rock-salt TiN in Fm-3m by GGA-PBEsol => volume 9.3 Å³/atom; vs experiment: volume = 9.49 Å³/atom (diffraction)
orthorhombic tin monosulfide in Cmmm, orthorhombic by GGA-PBE => calculated energy band gap 0.00 eV; vs experiment: SnS (α, herzenbergite): band gap = 1.1 eV (bulk)
orthorhombic BFeNi in Ima2, orthorhombic, -2.4% uniaxial deformation along [010] by GGA-PBEsol => DOS within ~0.2 eV of EF 0.787 states/eV per atom, spin polarization around the Fermi energy -34.19 %, maximum local spin moment 1.760 μB, strain-induced change in total energy 5.150 meV atom⁻¹, applied uniaxial stress (σ > 0 for tension) -7.999 GPa
orthorhombic Ba2KNPo in Cmcm, orthorhombic by HSE => calculated energy band gap 1.56 eV
RbInH2 in Cmcm by r²SCAN => net magnetization 0.00 Bohr magnetons per atom
orthorhombic lutetium(III) telluride in Fddd, orthorhombic by r²SCAN => high-frequency dielectric constant 8.59
monoclinic BaBiO3 in C2/m by r²SCAN => ρ 7.90 g/cc, cohesive energy 4.56 eV per atom; vs experiment: BaBiO3 (orthorhombic): density = 7.88 g/cm³
orthorhombic aluminum oxybromide in Pca2_1, orthorhombic by r2SCAN+rVV10 => calculated energy band gap 3.68 eV
orthorhombic GaLiZn in Pnma, orthorhombic by the learned potential PET-MAD (at r2SCAN's structures) => energy of formation ΔEf from a machine-learned interatomic potential -0.244 eV per atom, MLIP energy relative to the mixture of competing phases of other compositions 34 meV atom⁻¹, ML-potential pressure P at the DFT lattice parameters 0.0 GPa
trigonal As2Ga2MgS4 in P-3m1, trigonal by optB86b-vdW => ρ 3.71 g/cc, E_hull (compound itself excluded from the hull) 20 meV atom⁻¹
Co3Pt in Pm-3m by GGA-PBE => net magnetization 1.43 Bohr magnetons per atom
tetragonal niobium oxyphosphate by r2SCAN with independent particles and HSE06's gap, where absorption reaches 1 per μm (remark: by direct transitions alone, 0.25 eV above the indirect gap) => photon energy at which the absorption coefficient reaches 1 μm⁻¹ 5.22 eV
delafossite AgInO2 in R-3m, +2.4% biaxial strain in the (0001) plane by GLLB-SC => average electron effective mass 0.34 mₑ
monoclinic N2OU3 in C2/m, monoclinic by r²SCAN => ρ 14.31 g/cc, cohesive energy 6.68 eV per atom, total density of states (TDOS) at EF 0.76 per eV per atom
KPt3(CN)7 in Ama2 by r²SCAN => E_f 0.06 eV per atom
tetragonal CoCs2Fe2O6 in I-42d, tetragonal by r2SCAN+U => maximum local moment m_max 3.58 μB, μ0M 0.00 T, ferromagnetic stabilization energy relative to the lowest competing magnetic order -526 meV per magnetic atom
rhombohedral LaTe2Tl in R-3m, rhombohedral by r2SCAN, of the electrons alone, at long wavelengths => Δn 0.008, real part of the refractive index 2.893
TbIrBi in P63mc by r²SCAN => ρ 13.44 g/cc, E_hull (compound itself excluded from the hull) 178 meV atom⁻¹, total density of states (TDOS) at EF 0.67 per eV per atom
zinc-blende cadmium telluride, biaxially strained by +1.5% in the (001) plane by GGA-PBEsol => volume 34.5 Å³/atom; vs experiment: unstrained CdTe (F-43m): volume = 34.01 Å³/atom (diffraction)
hcp magnesium in P6_3/mmc, hexagonal, biaxially strained by +4.5% in the (10-10) plane by EAM (force field) => lowest zone-centre optic mode frequency (negative when imaginary) 95.16 cm⁻¹
rhombohedral CsO6TaW in R3m, rhombohedral by r²SCAN => ε(0) 18.2
monoclinic BeCs2O4Si in C2, monoclinic by r2SCAN+rVV10 => K0 43 GPa
cubic lithium zinc phosphide in F-43m, cubic by r2SCAN+rVV10 => modulus of rigidity 58 GPa, Young modulus 138 GPa
monoclinic Bi2CdCl2S3 in C2/m, monoclinic by r²SCAN => E_f -0.74 eV per atom
Ba3Rh4Ge4 in I-43m by GGA-PBEsol => calculated energy band gap 0.00 eV
monoclinic Mo3S4Se2 in Cm, monoclinic, 2D slab, number of layers: 1 by MACE-MPA-0+D3(BJ) (machine-learned potential) => cleaving energy 0.54 J m⁻²
trigonal thorium dioxide in P-3m1, trigonal by HSE => net magnetization 0.00 Bohr magnetons per atom
LiZn2O(BO3) in Pc by GW (G0W0@r2SCAN) => calculated energy band gap 5.17 eV
rhombohedral Ca2MnN4Ti in R-3m, rhombohedral by r²SCAN => volume 11.2 Å³/atom
hexagonal CuPt in P-6m2, hexagonal by r²SCAN => bulk resistivity × MFP, c direction 13.67 10⁻¹⁶ Ω m²
antiperovskite PPt3Sr by r²SCAN => volume 18.4 Å³/atom
NaCl-type AsPa by GGA-PBEsol => logarithmic average phonon frequency ω_log with spin-orbit coupling 11.1 meV, electron–phonon coupling constant times mean square phonon energy, including spin–orbit coupling 19 meV²